Calculated properties

formula & space group & system & functional & remark & result & lab value \\
\hline
Ge$_{4}$SeTe$_{3}$ & Pmc2$_{1}$, no. 26 & (001)-plane biaxial strain: +1.5% & HSE03 & - & calculated smallest direct gap 0.758 eV & - \\
C$_{3}$H$_{6}$N$_{8}$ & P$\bar{1}$, no. 2 & at 1 GPa & r2SCAN+D3(BJ) & - & calculated smallest direct gap 4.348 eV & - \\
beta-SeSn & - & - & HISS & - & calculated smallest direct gap 0.899 eV & SeSn (orthorhombic layered Pmcn, Pnma): smallest direct gap = 1.05 eV (300 K, polarised white-light reflection/transmission) \\
Rb2PbCd2Se4 & C2/m & - & HSE06 & - & calculated smallest direct gap 2.540 eV; median energy of the optical transitions 5.210 eV & - \\
Ga$_{4}$GeO$_{4}$ & Cmc2$_{1}$, no. 36 & - & r2SCAN0 & - & calculated smallest direct gap 3.852 eV & - \\
GaAlN2 & P4/mmm & +3% uniaxial strain along [100] & GLLB-SC & - & calculated smallest direct gap 2.892 eV & - \\
HgKTe & C2/m, no. 12 & - & HSE06@PBE & - & calculated smallest direct gap 1.088 eV & - \\
F$_{3}$Sb & Ama2, no. 40 & at 1.5 GPa & HSE06+D3 & - & calculated smallest direct gap 6.110 eV & - \\
CaO2 & Immm & - & DSH & - & calculated smallest direct gap 6.917 eV & - \\
S$_{3}$Sb$_{2}$ & Fdd2, no. 43 & - & HSE06 & - & calculated smallest direct gap 2.402 eV & S3Sb2 (Pnma): smallest direct gap = 1.72 eV (single crystal, direct, optical absorption) \\
C$_{2}$H$_{6}$Cl$_{5}$SeTa & Cmc2$_{1}$, no. 36 & at 1 GPa & rVV10 & - & calculated smallest direct gap 2.034 eV & - \\
monoclinic Cu$_{2}$GeS$_{3}$ & Cc, no. 9 & - & GW (G₀W₀@HSE06) & - & calculated smallest direct gap 0.952 eV & band gap = 1.65 eV (powder, 295 K, quantum-efficiency edge) \\
MgO$_{2}$Zn & P3m1, no. 156 & +1.5% axial strain in the [0001] direction & r2SCAN+D3(BJ) & - & calculated smallest direct gap 2.276 eV & MgO2Zn (alloy, P63mc): band gap = 4.5 eV (film) \\
AgCs$_{2}$S$_{4}$V & Fddd, no. 70 & - & HSE06 & - & calculated smallest direct gap 2.646 eV & - \\
C$_{12}$H$_{10}$Cl$_{2}$HgN$_{2}$O$_{4}$ & P$\bar{1}$, no. 2 & - & LDA & - & calculated smallest direct gap 2.167 eV & - \\
Ga$_{2}$STe$_{2}$ & Imm2, no. 44 & at 6 GPa & HSE06 & - & calculated smallest direct gap 2.133 eV & - \\
KO$_{2}$Y & P6$_{3}$/mmc, no. 194 & at 10 GPa & LDA & - & calculated smallest direct gap 4.173 eV & - \\
Ga2Al2P3As & P3m1 & (11-20) surface, 9.7 Å film & HISS+SOC & - & calculated smallest direct gap 2.713 eV & - \\
Pb$_{2}$SSe$_{7}$Sn$_{6}$ & Cm, no. 8 & (010)-plane biaxial strain: +2% & rev-vdW-DF2 & - & calculated smallest direct gap 0.579 eV & - \\
AgGaGeO4 & I-4 & - & TASK & - & calculated smallest direct gap 2.873 eV & - \\
Fr$_{4}$Na$_{4}$SeTe$_{3}$ & I4mm, no. 107 & +1% axial strain in the [110] direction & HISS & - & calculated smallest direct gap 2.801 eV; energy relative to the unstrained cell 0.275 meV/atom; uniaxial stress, positive in tension 0.227 GPa & - \\
Cd$_{2}$S$_{2}$TeZn(010) slab & Cm, no. 8 & 8.3 Å thick film & HISS+SOC & - & calculated smallest direct gap 2.951 eV & - \\
Ag$_{2}$LiP$_{2}$Y & P$\bar{3}$m1, no. 164 & - & Hartree-Fock & - & calculated smallest direct gap 6.800 eV & - \\
stannite-type Ag$_{2}$S$_{4}$SnZn & - & (001)-plane biaxial strain: +1.5% & WC & doubtful: the gap is so narrow that the bands may be crossed or inverted & calculated smallest direct gap 0.114 eV & - \\
SeTi(11$\bar{2}$0) slab & P$\bar{6}$m2, no. 187 & 6.7 Å thick film & r2SCAN+SOC & doubtful: the gap is so narrow that the bands may be crossed or inverted & calculated smallest direct gap 0.078 eV & - \\
SnGe2SiSe8 & P-4 & - & HSE12 & - & calculated smallest direct gap 3.026 eV & - \\
Ba$_{2}$BiO$_{6}$Sb(010) slab & C2/m, no. 12 & 12.0 Å thick film & HSE06 & - & calculated smallest direct gap 2.785 eV & - \\
SiSb4Te7 & P-3m1 & - & evGW@r2SCAN & doubtful & calculated smallest direct gap 0.427 eV & - \\
O$_{5}$Ta$_{2}$ & Cmmm, no. 65 & (100)-plane biaxial strain: +3.6% & r2SCAN & - & calculated smallest direct gap 3.083 eV & unstrained O5Ta2 (Amm2): band gap = 4.0 eV (powder, diffuse reflectance) \\
Ga4In3N7 & R3m & - & HSE06 & - & calculated smallest direct gap 2.008 eV; hole mass (harmonic mean over directions) 0.611 m_e & - \\
Cl$_{6}$NaRb$_{2}$Sc & Fm$\bar{3}$m, no. 225 & - & HSE06 & - & calculated smallest direct gap 5.581 eV & - \\
1T-PtS$_{2}$ & - & under biaxial strain of +3% in the (10$\bar{1}$0) plane, other dimensions fixed & rVV10 & - & calculated smallest direct gap 0.684 eV & - \\